First-principles data

Task: estimate the r2SCAN result for Ge7 Ir3 Sc1 (R-3c, #167).
Answer: calculated energy gap 0.00 eV

Q: What does GW (G0W0 from r2SCAN) give for rocksalt PbPo?
A: The calculated energy gap is 0.71 eV.

Q: What does HSE06 give for Ca4 Ge1 Mg4 Si3 (I4mm, #107) ((001) in-plane biaxial strain of +0.5%)?
A: The calculated energy gap is 0.50 eV.

Q: What does HSE06 give for Cs2CuAmCl6 (Fm-3m)?
A: The calculated energy gap is 1.23 eV.

Task: estimate the r2SCAN+rVV10 result for Br3 K1 Li1 Na1 (P21/m, #11).
Answer: calculated energy gap 4.97 eV

Task: estimate the HSE06 result for Fe1 Ge2 Ru1 Sr1 (I-4m2, #119).
Answer: calculated energy gap 0.00 eV

Task: estimate the HSE06 result for As3 Ca3 Y1 (P213, #198).
Answer: calculated energy gap 1.65 eV

Q: What does r2SCAN+U give for CsLiNpCl6 (P-31c)?
A: The calculated energy gap is 2.50 eV.

Task: estimate the HSE06 result for C10H8CoN2S2 (C2/c, #15).
Answer: calculated energy gap 3.21 eV

Q: What does HSE06 give for Mg2 O1 Te1 (Pmmn, #59)?
A: The calculated energy gap is 2.56 eV.

Q: What does r2SCAN+rVV10 give for a two-dimensional structure of Al1 Cr1 Se3 (P21/m, #11) (thickness of 2 layers) (remark: doubtful)?
A: The calculated energy gap is 1.16 eV.

Task: estimate the PBE0 result for La2 Nb2 O9 Sr1 (I4/mmm, #139).
Answer: calculated energy gap 3.82 eV

Task: estimate the r2SCAN result for F5 K2 Nb1 O1 (I4, #79).
Answer: calculated energy gap 5.20 eV

Q: What does r2SCAN give for La3 Rh6 Sb5 (Pmmn, #59)?
A: The calculated energy gap is 0.00 eV.

Task: estimate the HSE06 result for ZrSe2 (R-3m).
Answer: calculated energy gap 0.89 eV
As measured, ZrSe2 (1T, P-3m1) has a band gap of 1.2 eV.

Q: What does HSE06 give for Cd2 S1 Te3 Zn2 (Pmm2, #25)?
A: The calculated energy gap is 1.58 eV.

Task: estimate the HSE06 result for Co1 F5 Lu1 (C2/c, #15).
Answer: calculated energy gap 5.03 eV

Q: What does HSE06 give for O8 Ta2 Te1 (P21/c, #14)?
A: The calculated energy gap is 3.32 eV.

Task: estimate the r2SCAN result for TiPtSi (F-43m).
Answer: calculated energy gap 1.09 eV

Q: What does HSE06 give for Cd1 Ga1 I3 Te1 (Cm, #8)?
A: The calculated energy gap is 2.43 eV.

Task: estimate the HSE06 result for Ge1 Te1 (Pnma, #62).
Answer: calculated energy gap 0.54 eV
Experiment gives Ge1 Te1 (R3m) an optical gap of 0.8 eV (crystalline, approximate absorption edge, probably Burstein-shifted above the true gap).

Q: What does r2SCAN give for As1 Hf1 Li2 P1 (P3m1, #156)?
A: The calculated energy gap is 0.00 eV.

Q: What does GW (G0W0 from r2SCAN) give for C10H6Cl2N2S2 (P-1, #2) (pressure: 2 GPa)?
A: The calculated energy gap is 3.99 eV.

Task: estimate the r2SCAN+rVV10 result for As3 In4 P1 (P-43m, #215).
Answer: calculated energy gap 0.35 eV

Q: What does HISS give for Ir2 Na1 (Fd-3m, #227)?
A: The calculated energy gap is 0.00 eV.

Q: What does HSE06 give for Cu1 Hf1 Rb1 Se3 (Cmcm, #63)?
A: The calculated energy gap is 1.16 eV.
In experiments on it, the band gap is 1.2 eV (powder, diffuse reflectance).

Task: estimate the HSE06 result for K1 O6 Ta1 Te1 (P-31c, #163).
Answer: calculated energy gap 4.13 eV

Q: What does LDA give for HfFe4Al8 (I4/mmm) (at 2.5 GPa)?
A: The calculated energy gap is 0.00 eV.

Task: estimate the HSE06 result for Cl6 In1 Na2 Tb1 (R3, #146) (remark: 4f levels left out).
Answer: calculated energy gap 4.60 eV

Task: estimate the HSE06 result for K1 Nb1 S2 (P63/mmc, #194).
Answer: calculated energy gap 1.29 eV

Task: estimate the HSE06 result for Cl5 Cu1 Fr2 (P4/mmm, #123).
Answer: calculated energy gap 0.00 eV

Q: What does HSE06 give for Cu1 Lu1 O2 (R-3m, #166) (-2.4% strain along [1-100], no Poisson relaxation)?
A: The calculated energy gap is 3.88 eV.